Q: What does r2SCAN + spin-orbit coupling give for electrons in Bi4GeTe7 (P-3m1) (remark: The undoped crystal's own electrons and holes change the coefficient by 10 μV/K or more up to 10¹⁹ per cm³ at 300 K, up to 10¹⁹ at 600 K and up to 10²⁰ at 900 K, and the second set's often at heavier doping and lower temperature too. Those values, of which some even have their sign reversed, hang on the gap, and on giving electrons and holes the same relaxation time. r2SCAN can close a real gap. HSE06 gives these bands a gap of 0.01 eV)?
A: The Seebeck coefficient at 600 K and a carrier concentration of 1e+19 cm⁻³ is -41 μV/K and the Seebeck coefficient at 600 K and a carrier concentration of 1e+20 cm⁻³ is -101 μV/K.

Q: What does r2SCAN give for amorphous Co50Fe36B14 (remark: a learned potential made the glass)?
A: The isochoric specific heat capacity from harmonic phonons at 500 K is 0.465 J/(g K) and the isochoric specific heat capacity from harmonic phonons at 600 K is 0.472 J/(g K).

Q: What does r2SCAN give for Ni3As2Se2 (C2/m)?
A: The avg. Bader vol. (Ni) is 11.0 Å3, the avg. Bader vol. (As) is 18.4 Å3 and the avg. Bader vol. (Se) is 20.7 Å3.

Q: What does r2SCAN give for Cd5Se3Te2 (#71)?
A: The lowest zone-center optical phonon frequency (negative if imaginary) is -31.45 cm^-1.

Task: estimate the r2SCAN+rVV10 with HSE06 band edges result for a Zr-for-Er substitution (Zr_Er) in elpasolite Cl6Cs2ErNa (growth conditions giving the lowest defect formation energy).
Answer: defect formation energy at the valence band maximum (q = +1) -3.99 eV, defect formation energy at the valence band maximum (q = 0) 0.14 eV, defect formation energy at the valence band maximum (q = -1) 5.74 eV and defect formation energy at the valence band maximum (q = -2) 12.66 eV

Q: What does r2SCAN give for alpha-GeMn2O4?
A: The site magnetic moment (max.) is 4.21 μ_B, the saturation magnetization is 0.00 T and the lowest energy among non-FM spin configurations, referenced to FM is -37 meV per magnetic atom.

Task: estimate the HSE06 result for the RuTi2 (010) surface (#63) (6.6 Å thick layer).
Answer: theoretical E_g 0.0 eV

Task: estimate the r2SCAN result for orthorhombic GaLiSe2.
Answer: abs(C_Q) for Ga 2.41 MHz and Ga NQR frequency ν_NQR (highest line) 1.21 MHz

Q: What does r2SCAN give for AuBaCuSn2 (#119)?
A: The ω_p is 5.06 eV, the rms electron group velocity at E_F is 8.24 ×10⁵ m/s, the product of resistivity and mean free path is 16.2 ×10⁻¹⁶ Ω m², the min. plasma freq. is 4.88 eV, the highest plasma frequency ω_p in any direction is 5.39 eV and the figure of merit ρλ along the optimal transport axis is 15.8 ×10⁻¹⁶ Ω m².

Q: What does evGW@r2SCAN give for Ag3F7Ge (#160) (+1.5% [11-20] uniaxial strain)?
A: The theoretical E_g is 4.3 eV.

Q: What does r2SCAN give for CuGa4La (#63)?
A: The reflectivity (450 nm) is 63 %, the reflectivity (550 nm) is 67 %, the reflectivity (633 nm) is 68 % and the reflectivity (650 nm) is 68 %.

Q: What does r2SCAN+rVV10 give for C14H6N4O7 (#4)?
A: The energy above hull (E_hull) is 572 meV atom⁻¹, the cohesive energy (E_coh) is 5.23 eV atom⁻¹ and the calculated density is 1.74 g/cc.

Q: What does r2SCAN+rVV10 give for the BiTe2 (001) surface (#12) (outermost layer Te, subsurface Bi, from the bulk band edges)?
A: The valence band maximum below the vacuum level is 4.7 eV.

Q: What does r2SCAN+rVV10 with HSE06 band edges give for 3C-Ag (110) on an orthorhombic SnS (100) substrate (remark: this method failed a lab check: a barrier's change between two metals on one substrate)?
A: The φ_Bn is 0.353 eV and the φ_Bp is 0.876 eV.
When Ag on SnS is measured, the Schottky barrier for holes is 0.649 eV (p-type, average value).

Task: estimate the Boltzmann equation in r2SCAN result for MgO4Ru (#13) (remark: without scattering by spins).
Answer: ratio of maximum to minimum directional lattice thermal conductivity at 300 K from the Boltzmann transport equation with the r2SCAN functional 2.33, κ_lat along the lowest-conductivity axis (T = 300 K, BTE, r²SCAN) 5.66 W/m-K, average lattice thermal conductivity at 300 K from the Boltzmann transport equation with r2SCAN 8.47 W/m-K and direction-averaged κ_L (r2SCAN, 300 K, 50 nm grains) 5.3 W/m-K

Task: estimate the r2SCAN result for LaGa2Sn (P4/mmm).
Answer: theoretical E_g (with SOC) 0.00 eV

Q: What does HSE06 give for CuHgInTe3 (#21)?
A: The theoretical direct gap E_g^dir is 0.63 eV.

Q: What does r2SCAN with HSE06's shift give for amorphous Ge9Se80S11 (remark: a learned potential made the glass; this method failed a lab check: Tauc gap, between like materials)?
A: The theoretical optical gap E_opt from Tauc extrapolation is 1.643 eV.

Task: estimate the r2SCAN result for GaPd4Pt3 (#12).
Answer: ε_1 at 633 nm -13 and ε″(633 nm) 20

Q: What does r2SCAN give for Bi2O7Ru2 pyrochlore (remark: One compound that might be among its lowest competing phases, Bi15Ru16O55 (from the Materials Project, space group Cm, with 172 atoms in its primitive cell), went uncalculated, so the energy above the hull may be too low)?
A: The energy above hull (E_hull) is 8 meV atom⁻¹.

Task: estimate the r2SCAN result for Cu5Pd6Si (#65).
Answer: ω_p 4.42 eV, rms electron group velocity at E_F 6.79 ×10⁵ m/s, product of resistivity and mean free path 18.1 ×10⁻¹⁶ Ω m², min. plasma freq. 4.17 eV, highest plasma frequency ω_p in any direction 4.86 eV and figure of merit ρλ along the optimal transport axis 14.9 ×10⁻¹⁶ Ω m²

Task: estimate the r2SCAN + spin-orbit coupling result for n-type carriers in InLiO4Si olivine.
Answer: Seebeck coefficient at 300 K and a carrier concentration of 1e+18 cm⁻³ -381 μV/K, Seebeck coefficient at 300 K and a carrier concentration of 1e+19 cm⁻³ -193 μV/K and Seebeck coefficient at 300 K and a carrier concentration of 1e+20 cm⁻³ -58 μV/K

Q: What does r2SCAN give for As3Ga7N3Sb (#44) (uniaxial strain ∥ [100]: +2%, transverse dimensions constant)?
A: The mean distance to the closest neighbouring atom is 2.233 Å, the shortest As–X distance (X in the first shell) is 2.394 Å and the distance from As to its farthest first-shell neighbor is 2.401 Å.

Task: estimate the r2SCAN result for BaInNi5P2 (#123).
Answer: avg. Bader vol. (Ba) 25.4 Å3, avg. Bader vol. (Ni) 12.5 Å3, avg. Bader vol. (In) 15.1 Å3 and avg. Bader vol. (P) 19.9 Å3